MgNiSi in P4/nmm | r2SCAN | mean net atomic charge of Mg from Bader analysis: 1.59 e | mean net atomic charge of Ni from Bader analysis: -0.71 e | mean net atomic charge of Si from Bader analysis: -0.88 e
h-BN in P63/mmc, Be on B's site next to Be on B's site | PBE0 | donor level (+/0) above Ev: 0.36 eV | acceptor level (0/-) above Ev: 1.29 eV | double acceptor level (-/2-) above Ev: 2.64 eV
Ru(10-11) contact to BAs(110) | r2SCAN+rVV10 with HSE06 band edges (remark: this method failed a lab check: a barrier's change between two metals on one substrate) | Ec − EF at the interface: 1.24 eV | EF − Ev at the interface: 0.511 eV
Cs2Zn5(HPO4)6·4H2O in P-1 | r2SCAN+rVV10 shifted to the HSE06 gap | long-wavelength limit of the optical refractive index n∞: 1.55 | optical permittivity ε_opt: 2.39 | index of refraction at 589 nm: 1.56 | birefringence Δn at long wavelengths: 0.023 | birefringence (λ = 589 nm): 0.023 | νd: 79
RuSi2Zr in R-3m | PET-OMat-S (machine-learned potential) | lowest optical-branch frequency at the BZ center (negative for an imaginary mode): 143.4 cm^-1
Be2Cl8NpTl in R-3 | r2SCAN+rVV10 | hole effective mass along the c axis: 35 m0
CaNa2S2 in P-3m1 | rev-vdW-DF2 | lowest optical-branch frequency at the BZ center (negative for an imaginary mode): 134.2 cm^-1
AgO2Pt in P2/m, H_{i} | HSE06 | donor level (+/0) above Ev: 1.61 eV | donor level (+/0) below Ec: 0.04 eV | acceptor level (0/-) above Ev: 1.61 eV | acceptor level (0/-) below Ec: 0.04 eV
AuInSn2 in Cmcm | r2SCAN | bulk resistivity times mean free path along the axis where the product is largest: 21.0 ×10⁻¹⁶ Ω m²
LiNi2Sn in Fm-3m | r2SCAN | bulk modulus K: 124 GPa
Fe4PtTi5 in P4/mmm | r2SCAN with spin–orbit coupling | Pt orbital moment for magnetization along the c axis: 0.013 Bohr magnetons | Pt orbital magnetic moment (spin quantization axis along a): 0.022 Bohr magnetons
K4Pu3S8Sb in R-3m | r2SCAN+rVV10 | net magnetic moment μ: 0.94 μB per atom
CsDyS4 in P4/nbm, Vac_{Cs}, under the most favorable growth conditions for the defect | r2SCAN+rVV10 with HSE06 band edges | defect formation energy with EF halfway between the VBM and CBM: -0.35 eV
AsTiZr in I4/mmm, under an applied pressure of 15 GPa | HSE06 | cell volume per atom: 16.1 Å^3/atom
K4PaPu3O12 in Im-3m | r2SCAN+U | mean net atomic charge of K from Bader analysis: 0.85 e | mean net atomic charge of Pa from Bader analysis: 2.96 e | mean net atomic charge of Pu from Bader analysis: 2.64 e | mean net atomic charge of O from Bader analysis: -1.19 e
Hf4PtSi5 in C2/m | r2SCAN | net magnetic moment μ: 0.00 μB per atom
AlIn2Zr in I-4m2 | r2SCAN | average QTAIM atomic volume of Zr: 17.1 Å^3 | average QTAIM atomic volume of In: 23.8 Å^3 | average QTAIM atomic volume of Al: 18.4 Å^3
non-crystalline As29Sb33S38 (at.%) | r2SCAN+rVV10 (remark: a learned potential made the glass) | average Z*(As): -0.01 e | average Z*(S): -2.13 e | average Z*(Sb): 2.46 e
Cu2F8InK in I422 | r2SCAN+U | net magnetic moment μ: 0.00 μB per atom
non-crystalline La20Al20O60 (at.%), C_{i} | HSE06 (remark: this method failed its lab check; a learned potential made the glass) | CTL standard deviation across sites, (+2/-1), relative to E_VBM: 0.19 eV | CTL standard deviation across sites, (-1/-4), relative to E_VBM: 0.23 eV | CTL standard deviation across sites, (+2/-4), relative to E_VBM: 0.09 eV
O6RuSrTa in P312 | r2SCAN and HSE06 | static dielectric constant κ: 19.4
B2Rh5SbSc2 in P4/mbm | r2SCAN | L*: 75 | CIELAB a*: -1 | colour coordinate b*: 2 | metric chroma C*ab: 2
NiPt9Ta2 in P4/mmm | r2SCAN | Ni spin moment magnitude (with SOC): 1.10 Bohr magnetons
F6HgNa2 in Pnnm | r2SCAN | average QTAIM atomic volume of Na: 8.4 Å^3 | average QTAIM atomic volume of Hg: 14.3 Å^3 | average QTAIM atomic volume of F: 17.6 Å^3
Al2LaSi2 in P-3m1, N_{i}^0, 45 atoms/cell | HSE06 | mean density of states in a window of roughly ±0.4 eV centred on EF: 0.268 states/eV per atom
jimboite (B2Mn3O6) | r2SCAN+U | cell volume per atom: 10.5 Å^3/atom; vs measured: volume = 10.44 Å³/atom (diffraction)
Al5Cu2Ni2Ru in P4/mmm, (110) face, slab thickness = 8.4 Å | PBEsol | E_vac − EF: 4.80 eV
KBa2O in Cmme | r2SCAN+rVV10 | atomisation energy per atom: 3.45 eV/atom | density: 2.51 g/cc
ClI2Rb3 in P-3m1 | PBEsol (remark: without LO-TO splitting) | highest phonon wavenumber at q = 0 (without LO–TO splitting): 121 cm^-1
Li7Pt in Fm-3m, +3% (001) biaxial strain | HSE06 | calculated energy gap: 0.00 eV
AuBa2PdSr6 in Fm-3m | r2SCAN | absorptive part ε2 of the interband dielectric function averaged from 800 to 2500 nm: 27
KO2 in Immm | r2SCAN | bulk modulus K: 27 GPa